MACE-MPA-0 (machine-learned potential) predicts that Pt4Cu (I4/m) has a V/N of 15.0 Å³ per atom.
PBEsol gives Ag2InBiCl6 (R3) a V/N of 27.1 Å³ per atom.
As measured, PdCu3 (Pm-3m) has a volume of 12.56 Å³/atom (diffraction). HSE06 gives Cu3Au-type PdCu3 a V/N of 12.8 Å³ per atom.
SevenNet-0 (machine-learned potential) predicts that SrCuAsF (P4/nmm) has a V/N of 18.6 Å³ per atom.
r2SCAN gives HfTi3Si2C6 (P3m1) (+1.5% equibiaxial strain in (0001)) a V/N of 12.9 Å³ per atom.
PBEsol predicts that Ti2VC2Si (P63mc) has a V/N of 11.2 Å³ per atom.
BEEF-vdW gives 1T-SiTe2 (P-3m1) a V/N of 29.4 Å³ per atom.
Measurements on TiOCl (Pmmn) find a volume of 17.14 Å³/atom (diffraction). r2SCAN+U+rVV10 predicts that TiOCl (Pmmn) has a V/N of 17.1 Å³ per atom.
r2SCAN+rVV10 gives BaAu2SiSe4 (C2221) a V/N of 26.6 Å³ per atom.
r2SCAN+rVV10 predicts that Ba6N3H2Cl (P-3m1) has a V/N of 24.8 Å³ per atom.
Measurements on LiSbO3 (Pnna) find a volume of 10.78 Å³/atom (diffraction). r2SCAN gives LiSbO3 (R-3c) a V/N of 10.4 Å³ per atom.
r2SCAN predicts that SrLaMg10 (Pmmm) has a V/N of 27.1 Å³ per atom.
optB88-vdW predicts that LaCo (R-3m) has a V/N of 24.5 Å³ per atom.
r2SCAN predicts that Mg4Bi2AsPO12 (Amm2) has a V/N of 12.7 Å³ per atom.
In the lab, Cu2SnS3 (Cc) shows a volume of 20.06 Å³/atom (293 K, diffraction). LDA gives mohite (Cu2SnS3) a V/N of 18.9 Å³ per atom.
rev-vdW-DF2 gives Ba4AsO2 (R-3m) a V/N of 32.1 Å³ per atom.
MS-B86bl gives NaCaIrH6 (P4/nmm) (+0.8% equibiaxial strain in (001)) a V/N of 11.2 Å³ per atom.
In experiments on InSb (F-43m), the volume is 33.85 Å³/atom (diffraction). r2SCAN+SOC predicts that wurtzite InSb has a V/N of 35.2 Å³ per atom.
PBEsol predicts that MgIn2SnN4 (I-42m) has a V/N of 14.7 Å³ per atom.
HSE06 predicts that Ba4SrO5 (I4/m) has a V/N of 20.4 Å³ per atom.
r2SCAN predicts that Rb2SeCl4 (P4/mmm) has a V/N of 33.5 Å³ per atom.
r2SCAN gives SrFeN2 (P-1) a V/N of 14.4 Å³ per atom.
As measured, HgS (F-43m) has a volume of 25.05 Å³/atom (diffraction). r2SCAN+D4 gives HgS (Pnma) a V/N of 24.9 Å³ per atom.
LDA predicts that YGaN2 (P3m1) has a V/N of 14.3 Å³ per atom.